Simulation summary

Na₄Al₃Si₃O₁₂I [P4̄3n]
functional: r²SCAN+SOC
r2SCAN gap with SOC: 4.58 eV

CaAuP [Pnma]
functional: r²SCAN+SOC
r2SCAN gap with SOC: 0.76 eV

AgIrTe₂ [R3̄m]
functional: r²SCAN+SOC
r2SCAN gap with SOC: 0.00 eV

Hf₂FePtSb₂ [I4̄2d]
functional: r²SCAN+SOC
r2SCAN gap with SOC: 1.27 eV

Na2TlNbSe4 [Fmm2]
functional: r²SCAN+SOC
r2SCAN gap with SOC: 1.65 eV

K₅BiO₅ [C2]
functional: r²SCAN+SOC
r2SCAN gap with SOC: 1.47 eV

Na₄LiReO₆ [C2/m]
functional: r²SCAN+SOC
r2SCAN gap with SOC: 2.50 eV

NaTlCO₃ [C2/m]
functional: r²SCAN+SOC
r2SCAN gap with SOC: 2.17 eV

C₅H₈BF₃N₂ [P2₁/m]
functional: r²SCAN+SOC
r2SCAN gap with SOC: 4.30 eV

Ca3N2 [P-3m1]
functional: r²SCAN+SOC
r2SCAN gap with SOC: 2.23 eV
observed: Ca3N2 (α, anti-bixbyite, Ia-3): band gap 1.55 eV

(C₆H₁₈N₂)Cl₂ [P1̄]
functional: r²SCAN+SOC
r2SCAN gap with SOC: 6.02 eV

CsKAuH₃ [P6₃/mmc]
functional: r²SCAN+SOC
r2SCAN gap with SOC: 2.55 eV

La₂O₂S [P6₃/mmc]
functional: r²SCAN+SOC
r2SCAN gap with SOC: 3.14 eV

Na2BaThTe4 [P2/m]
functional: r²SCAN+SOC
r2SCAN gap with SOC: 1.44 eV

CsPt₂S₃ [R3̄m]
functional: r²SCAN+SOC
r2SCAN gap with SOC: 1.35 eV

KClO₃ phase II [R3m]
functional: r²SCAN+SOC
r2SCAN gap with SOC: 5.52 eV
observed: KClO3 (P21/m): band gap 8.0 eV (reflection and photoemission yield spectra)

monoclinic double perovskite Sr₂YNbO₆
functional: r²SCAN+SOC
r2SCAN gap with SOC: 3.83 eV
observed: band gap 3.9 eV (powder, diffuse reflectance)

Na₃LuCl₆ [R3̄]
functional: r²SCAN+SOC
r2SCAN gap with SOC: 6.18 eV

Ba₃Se₂S [P3̄m1]
functional: r²SCAN+SOC
r2SCAN gap with SOC: 2.27 eV

Ba₂ZrS₄ [P2₁/m]
functional: r²SCAN+SOC
r2SCAN gap with SOC: 2.76 eV

Cs₂NaTiOF₅ [I4mm]
functional: r²SCAN+SOC
r2SCAN gap with SOC: 4.43 eV

MgGeO₃ ilmenite
functional: r²SCAN+SOC
r2SCAN gap with SOC: 4.86 eV
observed: MgGeO3 (Pbca): optical gap 5.68 eV (polycrystal, 295 K, diffuse reflectance)

ScBr₄ [C2/m]
functional: r²SCAN+SOC
r2SCAN gap with SOC: 2.01 eV

SrCuScSe₃ [P2₁/m]
functional: r²SCAN+SOC
r2SCAN gap with SOC: 0.62 eV